Simulation summary

Li2GeVO5 in P4/nmm
functional: r²SCAN+rVV10
atomic volume: 10.5 Å^3/atom

iridium (Ir), +2.4% uniaxial strain along [001]
functional: MEAM (force field)
atomic volume: 14.3 Å^3/atom
experiment: unstrained Ir (Fm-3m): volume = 14.15 Å³/atom (diffraction)

TbBiTe3 in R3m
functional: r²SCAN+rVV10
minimum optical vibrational frequency: 37 cm⁻¹
maximum zone-center phonon frequency with LO-TO splitting: 161 cm⁻¹

Mg8SiGe3 in Pm-3m
functional: DFT-LDA
atomic volume: 20.8 Å^3/atom